First-principles data

Crystal & Space group & System & Method & Remark & Result & experimental value \\
\hline
Mn$_2$Cu$_3$Ca$_4$O$_4$S$_4$ & Ibam, No. 72 & - & r²SCAN & - & cell volume per atom 15 Å³ per atom & - \\
Mg2Ag9In & P4/mmm & - & r²SCAN & - & interband imaginary permittivity ε″ at 3 eV 6.1; interband imaginary permittivity ε″ at 5 eV 3.1 & - \\
W$_2$Si$_3$Ge & Amm2, No. 38 & under uniaxial strain of -2.4% in the [100] direction & r²SCAN & - & lattice constant a 4.475 angstrom; lattice parameter b 4.597 angstrom; c lattice constant 7.931 angstrom; density ρ 10.68 g/cm³; ⟨d$_{NN}$⟩ 2.587 angstrom; minimum distance from Ge to its nearest neighbors 2.616 angstrom & - \\
Sb$_4$P$_6$Se$_{18}$ & P2$_1$/c, No. 14 & (1 0 $\bar{4}$) surface, terminated by Se over Se and Se & r²SCAN+rVV10 & - & outward relaxation of surface Se atoms relative to the slab center -0.04 angstrom & - \\
Al$_3$La$_2$Ge & P$\bar{6}$m2, No. 187 & - & r²SCAN & - & interband imaginary permittivity ε″ at 0.5 eV 3.5; interband imaginary permittivity ε″ at 0.75 eV 7.9; interband imaginary permittivity ε″ at 1 eV 24; interband imaginary permittivity ε″ at 1.25 eV 26; interband imaginary permittivity ε″ at 1.5 eV 27; interband imaginary permittivity ε″ at 2 eV 19 & - \\
CaInAlF6 & P312 & - & PET-MAD-S 1.6 (machine-learned potential) & - & elastic modulus C$_{44}$ 9.73 GPa; Poisson's ratio (Voigt–Reuss–Hill average) 0.400; isotropic aggregate V$_P$ 3.833 km s⁻¹; aggregate shear-wave velocity V$_S$ 1.567 km s⁻¹; Debye temperature from elastic wave velocities 206.0 K & - \\
breathing pyrochlore Cr$_4$InCuS$_8$ & - & evaluated at temperature T = 300 K & r²SCAN & - & size of cubic forces relative to harmonic forces in per cent for classical thermal motion 17; percentage contribution of four-phonon processes to the scattering of heat-carrying phonons 8; coherence contribution to lattice thermal conductivity in percent 2 & - \\
Au$_3$Ni$_2$La & Imm2, No. 44 & - & r²SCAN & - & electric field gradient V$_{zz}$ at La -2.13 ×10²¹ V/m²; La quadrupolar coupling constant C$_Q$ (absolute value) 10.6 MHz; highest La NQR frequency 2.25 MHz; electric field gradient V$_{zz}$ at Ni -1.31 ×10²¹ V/m²; EFG asymmetry (Ni) 0.35 & - \\
YSeO$_3$F & P2$_1$/m, No. 11 & chromium dopant on an yttrium site (Cr$_\text{Y}$) & r²SCAN with HSE06 band edges & - & E(2+/1+) - E$_{VBM}$ 0.40 eV; E$_{CBM}$ - E(2+/1+) 5.10 eV; E(1+/0) - E$_{VBM}$ 0.56 eV; donor ionization energy (1+/0) 4.94 eV; acceptor ionization energy (0/1-) 3.84 eV; E$_{CBM}$ - E(0/1-) 1.66 eV & - \\
BiAu$_2$Pd$_3$ & P$\bar{3}$m1, No. 164 & - & r²SCAN & - & density ρ 14.58 g/cm³; decomposition energy (negative if stable) 20 meV per atom; cohesive energy per atom 3.74 eV atom⁻¹; N(E$_F$) 0.40 per eV per atom & - \\
IrPt2Zn5 & I4/mmm & - & r²SCAN & - & Re ε$_r$ at 633 nm wavelength -7.9; optical dielectric constant (imaginary part, 633 nm) 15 & - \\
SrBe3O4 & P-62c & (0001) surface & r²SCAN & - & surface energy σ 1.0 J/m^2 & - \\
RuMoGe & P$\bar{6}$m2, No. 187 & - & PBEsol & - & cell volume per atom 14 Å³ per atom & - \\
GaNiFeV & F$\bar{4}$3m, No. 216 & - & r²SCAN + SOC & - & Ni orbital moment for magnetization along the c axis 0.011 μB; Ni orbital magnetic moment (spin quantization axis along a) 0.005 μB & - \\
AgLaSe$_2$ & P2/m, No. 10 & - & PET-OMat-S (machine-learned potential) & - & formation enthalpy -1.3 eV atom⁻¹ & - \\
Ce2AlGe6 & C2/m & - & r²SCAN & - & average partial charge on cerium by Bader partitioning 1.41 e; average partial charge on aluminum by Bader partitioning 1.62 e; average partial charge on germanium by Bader partitioning -0.74 e & - \\
AuInSe2 & I-42m & - & r²SCAN+rVV10 and r²SCAN & - & second-order elastic constant C$_{11}$ 41.3 GPa; second-order elastic constant C$_{12}$ 38.2 GPa; second-order elastic constant C$_{13}$ 11.8 GPa; second-order elastic constant C$_{33}$ 39.5 GPa; second-order elastic constant C$_{44}$ 3.2 GPa; second-order elastic constant C$_{66}$ 41.8 GPa & - \\
SnPt$_6$Te$_2$ & I4mm, No. 107 & - & r²SCAN & - & second-order elastic constant C$_{11}$ 179 GPa; second-order elastic constant C$_{12}$ 132 GPa; second-order elastic constant C$_{13}$ 123 GPa; second-order elastic constant C$_{33}$ 194 GPa; second-order elastic constant C$_{44}$ 33.6 GPa; second-order elastic constant C$_{66}$ 39.7 GPa & - \\
wurtzite GaP & P63mc & +1.5% biaxial strain in the (11-20) plane & MS2 & - & calculated E$_{gap}$ 1.7 eV & GaP (wurtzite, P63mc): band gap 2.13 eV (nanostructure, 4 K) \\
PtLi$_2$H$_2$ & Immm, No. 71 & holes & r²SCAN + SOC & The undoped crystal's own electrons and holes change the coefficient by 10 μV/K or more up to 10²¹ per cm³ at 300 K, up to 10²¹ at 600 K and up to 10²¹ at 900 K, and the second set's often at heavier doping and lower temperature too. Those values hang on the overlap, and on giving electrons and holes the same relaxation time. r2SCAN can close a real gap. HSE06 gives these bands no gap & Seebeck coefficient at 600 K and a carrier concentration of 1e+18 cm⁻³ 12 μV/K; Seebeck coefficient at 600 K and a carrier concentration of 1e+19 cm⁻³ 11 μV/K; Seebeck coefficient at 600 K and a carrier concentration of 1e+20 cm⁻³ 11 μV/K; Seebeck coefficient at 600 K and a carrier concentration of 1e+21 cm⁻³ 5 μV/K & - \\
ThCoBi & F-43m & temperature: 300, mass of: Bi, mass: 121.8 & Boltzmann equation in r²SCAN, with Bi's mass set to 121.8 & - & relative coherence contribution to the lattice thermal conductivity at 300 K (BTE, r2SCAN, one element's mass changed) 2.00 %; four-phonon contribution to the total scattering rate of heat-carrying phonons at 300 K with one element's mass modified (BTE, r2SCAN) 11.0 %; mean free path above which phonons carry half of the heat at 300 K (Boltzmann transport equation, r²SCAN, altered mass for one element) 25.2 nm; lattice thermal conductivity along the a axis at 300 K from the Boltzmann transport equation in r2SCAN with the atomic mass of one element changed 9.37 W/(m·K); b-axis lattice thermal conductivity at 300 K (BTE, r2SCAN) with the atomic mass of one element changed 9.37 W/(m·K); κ$_{ph}$ ∥ c (300 K, phonon BTE, DFT-r2SCAN, modified mass for one element) 9.37 W/(m·K) & - \\
YAlO$_3$(001) on GaP(110) & - & - & r²SCAN+rVV10 & - & work of separation 1.67 J/m^2; shortest interatomic distance across the interface 1.97 angstrom; interface dipole potential step ΔV -1.83 eV & - \\
La$_4$Sb$_2$AsN$_2$ & C2/m, No. 12 & - & r²SCAN+rVV10 & - & electric field gradient V$_{zz}$ at Sb 29.2 ×10²¹ V/m²; EFG asymmetry (Sb) 0.82; Sb quadrupolar coupling constant C$_Q$ (absolute value) 383 MHz; highest Sb NQR frequency 104 MHz; electric field gradient V$_{zz}$ at As 5.14 ×10²¹ V/m²; EFG asymmetry (As) 0.81 & - \\
InZn$_2$PS$_2$ & Cmc2$_1$, No. 36 & - & HSE06 & - & calculated smallest direct gap 2.54 eV; calculated electronic band gap E$_g$ with SOC included 2.53 eV & - \\
TiHf$_7$O$_{16}$ & P$\bar{1}$, No. 2 & - & r²SCAN & - & formation energy relative to the convex hull 16 meV per atom; cohesive energy per atom 7.67 eV atom⁻¹; density ρ 9.49 g/cm³; ΔE$_f$ with SOC -3.722 eV atom⁻¹; E$_{coh}$ (SOC) 7.57 eV atom⁻¹ & - \\
TmSm$_2$Rb$_3$Te$_6$ & C2/m, No. 12 & - & r²SCAN+rVV10 & - & electron effective mass along [100] 0.42 m_e; b-axis electron effective mass 0.43 m_e; electron effective mass perpendicular to the ab plane 0.73 m_e & - \\
GaTi$_3$C & Cmmm, No. 65 & neutral carbon monovacancy (V$_\text{C}$), 30 atoms per supercell, pure elements as reference & PBEsol & - & formation enthalpy 2.5 eV & - \\
In$_7$Au$_4$Ca$_3$ & C2/m, No. 12 & - & r²SCAN & - & plasma frequency 4.26 eV; rms Fermi velocity ⟨v_F²⟩^(1/2) 6.69 ×10⁵ m/s; resistivity–mean free path product (ρλ) 19.4 ×10⁻¹⁶ Ω m²; minimum unscreened plasma frequency 3.53 eV; maximum Drude plasma frequency 5.23 eV; resistivity scaling figure of merit ρλ for the best axis 13.4 ×10⁻¹⁶ Ω m² & - \\
PaOBr$_2$ & R3m, No. 160 & - & r²SCAN+rVV10 & - & saturation magnetisation μ_0M_s 0.12 T; spin polarization at E$_F$ 100 % & - \\
AlScYIn & F$\bar{4}$3m, No. 216 & - & HSE06 & - & lowest ω$_{opt}$(Γ) (< 0 if imaginary) 152.7 cm⁻¹ & - \\
TiSi/AlN(000$\bar{1}$) & - & - & r²SCAN with HSE06 band edges & this method failed its lab check & electron barrier height 2.49 eV; hole barrier height 3.12 eV & - \\
rubidium metaperiodate (RbIO$_4$) & I4$_1$/a, No. 88 & calcium dopant on a rubidium site (Ca$_\text{Rb}$), chemical potential limit: equilibrium with host decomposition phases & r²SCAN with HSE06 band edges & further charges may be stable & formation energy (charge +1, Fermi level at VBM) -2.10 eV & - \\